Calculated properties

strontium palladium platinum oxide SrPdPt2O6 in #65, biaxial ε_∥ = +1.5%, (100) plane by SevenNet-0 (machine-learned potential) (remark: without LO-TO splitting) -> maximum zone-center phonon frequency (no LO-TO splitting) 637 1/cm
GaSnMoO6 in P42nm by r2SCAN+U (remark: without LO-TO splitting) -> maximum zone-center phonon frequency (no LO-TO splitting) 808 1/cm
barium cadmium oxide BaCd2O3 in #164 by PET-OMAD-S (machine-learned potential) (remark: without LO-TO splitting) -> maximum zone-center phonon frequency (no LO-TO splitting) 483 1/cm
magnesium scandium niobium oxide Mg2ScNbO6 in #146 by DFT-r2SCAN (remark: without LO-TO splitting) -> maximum zone-center phonon frequency (no LO-TO splitting) 773 1/cm
Ba2ReH7 in Cm, +1.6% biaxial strain in the (001) plane, other dimensions held by DFT-PBEsol (remark: without LO-TO splitting) -> maximum zone-center phonon frequency (no LO-TO splitting) 1972 1/cm
IrBr3 (iridium(III) bromide) in #12 by r2SCAN+rVV10 (remark: without LO-TO splitting) -> maximum zone-center phonon frequency (no LO-TO splitting) 225 1/cm
lead sulfide Pb6S5 in #12 by r2SCAN+rVV10 (remark: has imaginary modes; without LO-TO splitting) -> maximum zone-center phonon frequency (no LO-TO splitting) 233 1/cm
yttrium cadmium aluminum germanide Y3CdAl3Ge2 in #189 by DFT-PBEsol (remark: without LO-TO splitting) -> maximum zone-center phonon frequency (no LO-TO splitting) 263 1/cm
PtSe2Br2 in #12 by rVV10 (remark: without LO-TO splitting) -> maximum zone-center phonon frequency (no LO-TO splitting) 233 1/cm
hafnium iridium silicide HfIr2Si2 in #139, constrained to the HfNi2Si2 lattice by DFT-HSE06 (remark: without LO-TO splitting) -> maximum zone-center phonon frequency (no LO-TO splitting) 727 1/cm
c-titanium disulfide, +2.25% [110]/[001] shear strain by DFT-r2SCAN (remark: without LO-TO splitting) -> maximum zone-center phonon frequency (no LO-TO splitting) 383 1/cm
V3Cu in Pm-3n by DFT-PBEsol (remark: without LO-TO splitting) -> maximum zone-center phonon frequency (no LO-TO splitting) 290 1/cm
zinc chromium oxide ZnCr2O6 in #12 by r2SCAN+U (remark: without LO-TO splitting) -> maximum zone-center phonon frequency (no LO-TO splitting) 983 1/cm
WTaCSe2 in #156 by HSE06+D3(BJ) (remark: without LO-TO splitting) -> maximum zone-center phonon frequency (no LO-TO splitting) 686 1/cm
calcium zinc cobalt fluoride CaZnCoF6 in #163 by r2SCAN+U (remark: without LO-TO splitting) -> maximum zone-center phonon frequency (no LO-TO splitting) 487 1/cm
Ag2AlBO4 in I-4 by DFT-r2SCAN (remark: without LO-TO splitting) -> maximum zone-center phonon frequency (no LO-TO splitting) 919 1/cm
intermetallic InTiPt6 in #123 by PET-MAD-S 1.6 (machine-learned potential) (remark: without LO-TO splitting) -> maximum zone-center phonon frequency (no LO-TO splitting) 240 1/cm
La3Ru in Pnma by DFT-r2SCAN (remark: without LO-TO splitting) -> maximum zone-center phonon frequency (no LO-TO splitting) 143 1/cm
SiGe4C in #119, under 3 GPa pressure by DFT-HSE06 (remark: without LO-TO splitting) -> maximum zone-center phonon frequency (no LO-TO splitting) 580 1/cm
intermetallic Co8Pt3 in #12 by MEAM (force field) (remark: without LO-TO splitting) -> maximum zone-center phonon frequency (no LO-TO splitting) 250 1/cm
AlSiP3 in #62 by DFT-r2SCAN (remark: without LO-TO splitting) -> maximum zone-center phonon frequency (no LO-TO splitting) 514 1/cm
Zr2SnS5Se in P3m1, at 1 GPa by r2SCAN+D3(BJ) (remark: without LO-TO splitting) -> maximum zone-center phonon frequency (no LO-TO splitting) 359 1/cm
intermetallic NbVW in #164, +5.4% [0001]/[1-100] shear strain by DFT-HSE06 (remark: without LO-TO splitting) -> maximum zone-center phonon frequency (no LO-TO splitting) 282 1/cm
BaOs2O6 in P-31m by DFT-r2SCAN (remark: without LO-TO splitting) -> maximum zone-center phonon frequency (no LO-TO splitting) 670 1/cm
MgCN2 in P63/mmc, at 3 GPa by DFT-r2SCAN (remark: without LO-TO splitting) -> maximum zone-center phonon frequency (no LO-TO splitting) 2339 1/cm
anatase titanium dioxide in #141, +1.5% [001]/[100] shear strain by DFT-r2SCAN (remark: without LO-TO splitting) -> maximum zone-center phonon frequency (no LO-TO splitting) 631 1/cm; vs experimental value: unstrained TiO2 (anatase, I41/amd): highest zone-centre phonon 639 cm⁻¹ (powder, Raman)
Al3Ga3B2P8 in #160 by DFT-PBEsol (remark: without LO-TO splitting) -> maximum zone-center phonon frequency (no LO-TO splitting) 746 1/cm
WRuCu in I4mm by DFT-PBEsol (remark: without LO-TO splitting) -> maximum zone-center phonon frequency (no LO-TO splitting) 238 1/cm
A15 AuNb3, biaxial ε_∥ = +0.5%, (110) plane by PET-MAD-S 1.6 (machine-learned potential) (remark: without LO-TO splitting) -> maximum zone-center phonon frequency (no LO-TO splitting) 270 1/cm
hafnium platinum oxide HfPtO4 in #12 by SevenNet-0+D3(BJ) (machine-learned potential) (remark: without LO-TO splitting) -> maximum zone-center phonon frequency (no LO-TO splitting) 558 1/cm
Rb3H3P2O8 in #12 by DFT-r2SCAN (remark: has imaginary modes; without LO-TO splitting) -> maximum zone-center phonon frequency (no LO-TO splitting) 1504 1/cm
cubic K2Cd2S3O12 by DFT-HSE06 (remark: without LO-TO splitting) -> maximum zone-center phonon frequency (no LO-TO splitting) 1238 1/cm